HSE06 gives xenotime HoPO$_4$ a volume of 11.8 Å³ per atom. Experiment gives it a volume of 11.86 Å³/atom (diffraction).
LDA predicts that Ge5SSeTe3 [No. 8] (under biaxial strain of -1% in the (001) plane) has a volume of 23.4 Å³ per atom.
r²SCANh gives GdAlO$_3$ perovskite a volume of 10.3 Å³ per atom. In experiments on it, the volume is 10.38 Å³/atom (295 K, diffraction).
r2SCAN predicts that Sr$_4$Hf$_3$O$_{10}$ [I4/mmm, no. 139] (+1% biaxial strain in the (110) plane) has a volume of 14.6 Å³ per atom.
r2SCAN gives TiIr$_2$Ga [I4/mmm, no. 139] (-1% uniaxial strain along [001]) a volume of 14.3 Å³ per atom.
r2SCAN gives YGa4 [Imma] a volume of 18.7 Å³ per atom.
r2SCAN gives MgAu$_5$As [P4/mmm, no. 123] a volume of 18.6 Å³ per atom.
r2SCAN gives Ni4Cu5Al3 [P3m1] a volume of 11.5 Å³ per atom.
r2SCAN gives RhCo$_2$Pt$_2$ [C2/m, no. 12] a volume of 13.5 Å³ per atom.
PBEsol gives AgSbS [Pnma] a volume of 26.1 Å³ per atom.
r2SCAN predicts that AgCu$_3$S$_2$ [R$\bar{3}$m, no. 166] has a volume of 15.9 Å³ per atom.
LDA predicts that Mg$_5$HgS$_2$Se$_2$Te$_2$ [P1, no. 1] has a volume of 26.6 Å³ per atom.
r2SCAN gives TiV$_2$MoO$_6$ [R3, no. 146] (-1.2% biaxial strain in the (11-20) plane) (remark: doubtful) a volume of 10.4 Å³ per atom.
TM gives MgPd2Ga [P4/mmm] (remark: doubtful: it relaxed to a cell whose proportions differ from the given one's by over 8%) a volume of 14.7 Å³ per atom.
r²SCAN+rVV10 predicts that a random alloy of Mo0.85Zr0.15S2 [R3m] has a volume of 18.5 Å³ per atom.
r2SCAN predicts that LiTlSe$_2$ [I$\bar{4}$2d, no. 122] has a volume of 27.4 Å³ per atom.
r²SCAN+rVV10 predicts that Cs$_2$PtO$_2$ [I4/mmm, no. 139] has a volume of 26.9 Å³ per atom.
PBEsol predicts that Mg3CdCu2 [P4/mmm] has a volume of 16.8 Å³ per atom.
r2SCAN predicts that Ti$_3$Cu$_2$Ga$_4$ [C2/m, no. 12] has a volume of 14.7 Å³ per atom.
TM gives UCoGa$_5$ [P4/mmm, no. 123] (+0.5% biaxial strain in the (001) plane) a volume of 16.5 Å³ per atom. In experiments on unstrained UCoGa5 (P4/mmm), the volume is 17.24 Å³/atom (diffraction).
r²SCAN+rVV10 gives SrSn$_3$Te$_4$ [Cmmm, no. 65] a volume of 33.4 Å³ per atom.
r²SCAN+rVV10 gives Tl$_2$BrCl [Fm$\bar{3}$m, no. 225] a volume of 29.1 Å³ per atom.
r2SCAN predicts that BaSrGa$_4$O$_8$ [Imm2, no. 44] has a volume of 14.7 Å³ per atom.
PET-OMat-S (machine-learned potential) predicts that tetragonal TaNi$_3$ (-2.4% biaxial strain in the (001) plane) has a volume of 12.0 Å³ per atom. Experiment gives unstrained TaNi3 (I4/mmm) a volume of 12.26 Å³/atom (diffraction).
r2SCAN gives EuRhIr [Imma, no. 74] a volume of 18.3 Å³ per atom.
rev-vdW-DF2 gives Ti$_3$VSe$_3$Te$_5$ [P3m1, no. 156] a volume of 24.8 Å³ per atom.
r²SCAN+U predicts that Ba4MgPu3O12 [C2/m] has a volume of 15.9 Å³ per atom.
r²SCAN+rVV10 predicts that AgCd$_2$InS$_4$ [I$\bar{4}$2m, no. 121] has a volume of 24.6 Å³ per atom.
r2SCAN gives inverse spinel Mg2TiO4 [Imma] a volume of 10.7 Å³ per atom.
r2SCAN predicts that alpha-CaH$_2$ has a volume of 11.8 Å³ per atom. Experimentally, CaH2 (Pnma) has a volume of 12.23 Å³/atom (293 K, diffraction).
PBEsol gives Sr$_2$Zr$_2$N$_5$ [P4/mmm, no. 123] a volume of 16.0 Å³ per atom.
r²SCAN+rVV10 gives Ti2SSe3 [P-3m1] a volume of 21.4 Å³ per atom.